SrZnTe2 (P3m1)
functional: r²SCAN
magnetic moment: 0.00 μB/atom

MnGaSn (I4/mmm)
functional: r²SCAN
percent change of axes for 1 percent of volume (a): 0.39
percent change of axes for 1 percent of volume (c): 0.22

Cs3CeCu2Cl9 (P-3m1)
functional: r2SCAN+rVV10
magnetisation: 0.045 T
spin polarisation at Fermi level: -3 %

non-crystalline (SiO2)0.807(Al2O3)0.136(MgO)0.057
functional: r²SCAN
remark: a learned potential made the glass
static dielectric constant: 4.759

calcite (CaCO3), (10-10) plane strained biaxially by +1.5%
functional: PBEsol
remark: without LO-TO splitting
highest zone-center phonon: 1426 cm-1
experimental value: CaCO3 (calcite, R-3c): highest zone-centre phonon = 1440 cm⁻¹ (powder, film, micro-Raman)

MoB2 (P6_3/mmc)
functional: r²SCAN
states at the Fermi level per eV per atom of its element (Mo 4d): 0.60
states at the Fermi level per eV per atom of its element (B 2p): 0.052

TlCdTeCl (P3m1)
functional: r2SCAN+rVV10
distance to the next valence band: 0.00 eV

Na2YBiTe3Se (Pm)
functional: PBEsol
mean electronic relative permittivity: 9.561
long-wavelength refractive index (mean over directions): 3.092

NaGdSi2N4 (I-4)
functional: an estimate of Ce³⁺'s light (r2SCAN+U ΔSCF and a learned potential's force constants)
estimated Stokes shift of Ce³⁺: 0.13 eV
estimated width of each of Ce³⁺'s two emission bands at 300 K: 148 meV

ZnMn2SnO6 (R3)
functional: r2SCAN+U
net spin moment (with spin-orbit coupling): 8.00 μB per formula unit

Rh2HfAl (Fm-3m)
functional: r²SCAN
log moment slope with log volume: 9.90
hydrostatic bulk modulus: 202 GPa

ZrCuGa (P6_3/mmc)
functional: r²SCAN
states at the Fermi level per eV per atom of its element (Zr 4d): 1.40
states at the Fermi level per eV per atom of its element (Cu 3d): 0.28
states at the Fermi level per eV per atom of its element (Ga 4s): 0.005
states at the Fermi level per eV per atom of its element (Ga 4p): 0.44

ZrTi2 (Cmcm)
functional: r²SCAN
field gradient Vzz (Zr): 3.89 ×10²¹ V/m²
field gradient's asymmetry (Zr): 0.62
quadrupole coupling size (Zr): 16.5 MHz
highest NQR line (Zr): 4.66 MHz

α-ZnSO4, Cu interstitial (Cu_i), in the growth environment that most promotes this defect
functional: r2SCAN with HSE06 band edges
remark: further charges may be stable; By its imaginary polar vibration the perfect crystal would distort at 0 K, and these numbers are for the undistorted form
formation energy with Fermi level at valence band top (charge +3): -4.30 eV
formation energy with Fermi level at valence band top (charge +2): -4.09 eV
formation energy with Fermi level at valence band top (charge +1): -1.69 eV

LaSb5O12(10-14) [R-3m]/CuGaS2(110) [I-42d] interface
functional: r2SCAN+rVV10
shortest distance across: 1.83 Å

C9H9N3O6RbS2V (P-1)
functional: r2SCAN+rVV10
mean Bader charge (S): -0.04 e

Tl2AlF5 (Cmcm), (110) surface, ending in half a plane of Tl over 2 F
functional: r²SCAN
tensile surface stress averaged over directions: 0.5 N/m

Ba3Lu2O5Te (P4/mmm)
functional: r²SCAN
shear modulus: 42.0 GPa
Young's modulus: 106 GPa
Poisson ratio: 0.27
density: 7.18 g/cm³
hydrostatic bulk modulus: 70.2 GPa
universal anisotropy index: 0.58

CsGeI3 (R3m)
functional: MS2
formation energy: -0.86 eV/atom

GaS (R3m)
functional: r2SCAN+rVV10 and r2SCAN
strongest infrared line: 296 cm-1
strongest infrared line's intensity: 433 km/mol
total infrared intensity: 496 km/mol
highest polar longitudinal frequency: 366 cm-1

CdH3SI3 (Pm)
functional: r2SCAN shifted to the HSE06 gap + SOC
refractive index at long wavelengths: 2.01
electronic permittivity: 4.02
refractive index at 589 nm: 2.10
birefringence at long wavelengths: 0.129
birefringence at 589 nm: 0.155
Abbe number: 13

PdS2 (C2/c)
functional: r²SCAN
lattice thermal conductivity in its best direction at 300 K by the Boltzmann equation in r2SCAN: 27.56 W/(m K)
rise in the lattice thermal conductivity in r2SCAN at 300 K with one isotope of each element: 6.9 %

MnCoP (Pnma), (112) surface
functional: r²SCAN
work function: 4.42 eV

TiNb6In2 (C2/m)
functional: r²SCAN
magnetic moment: 0.00 μB/atom